First-principles data

Calculations on Pt3IrRh4 (C2/m) with r²SCAN yield an elastic constant (C11) of 470 GPa, an elastic constant (C12) of 218 GPa, an elastic constant (C13) of 182 GPa, an elastic constant (C22) of 443 GPa, an elastic constant (C23) of 218 GPa and an elastic constant (C33) of 472 GPa.

Calculations on Ga2Ca2BaGe2 (Immm) with r²SCAN yield a resistivity times mean free path along worst axis of 198 ×10⁻¹⁶ Ω m².

With r²SCAN, we obtain for Ti2La2O7 (C2/m) a volume of 17 Å³/atom. In experiments on Ti2La2O7 (P21), the volume is 12.65 Å³/atom (diffraction).

Calculations on Al2ZnPt2RhZr3 (Amm2) with r²SCAN yield a volume of 17 Å³/atom.

Calculations on NdHg(100) on top of CaCd2As2(0001), coincidence cell 2 with r2SCAN+rVV10 yield a shortest distance across of 3.03 Å and an interface dipole of -0.109 eV.

With r²SCAN, we obtain for AlErTeO6 (P-31c) an electron effective mass of 0.57 m_e.

Calculations on ZnHfPN (R-3m) with r2SCAN + SOC (remark: The undoped crystal's own electrons and holes change the coefficient by 10 μV/K or more up to 10¹⁹ per cm³ at 600 K and up to 10²⁰ at 900 K, and the second set's often at heavier doping and lower temperature too. Those values hang on the gap, and on giving electrons and holes the same relaxation time. r2SCAN usually makes a gap too narrow. HSE06 gives these bands a gap of 0.78 eV) yield a undoped Seebeck coefficient with scattering by density of states (300 K) of 538 μV/K, a undoped Seebeck coefficient with scattering by density of states (600 K) of 272 μV/K and a undoped Seebeck coefficient with scattering by density of states (900 K) of 188 μV/K.

Calculations on a missing oxygen atom (v_O) in monoclinic BiBa2SbO6 (4i Wyckoff site with reduced coordinates (0.27, 0, 0.21)) with r2SCAN with HSE06 band edges yield a zero phonon line (electron capture at charge +1) of 1.49 eV, a relaxation energy (electron capture at charge +1) of 0.84 eV, a mean phonon energy (electron capture at charge +1) of 50 meV, a lower bound on the Huang Rhys factor (electron capture at charge +1) of 16.8, a classical barrier to nonradiative capture (electron capture at charge +1) of 0.13 eV and an emission peak if radiative (electron capture at charge +1) of 0.65 eV.

With r2SCAN+rVV10, we obtain for the (10-1) surface of ZnRhB4C16N16 (C2/m) a surface energy of 0.2 J/m2.

With r2SCAN+rVV10, we obtain for Pnma FeB(210) on F-43m InP(100) a shortest distance across of 1.94 Å.

With GGA-PBEsol, we obtain for NaGaBi (C2/m) a volume of 28 Å³/atom.

Calculations on normal spinel TiMg2O4 (Fd-3m) with r²SCAN yield a rms displacement along one axis at 298 K (Mg) of 0.068 Å, a rms displacement along one axis at 298 K (Ti) of 0.057 Å and a rms displacement along one axis at 298 K (O) of 0.070 Å.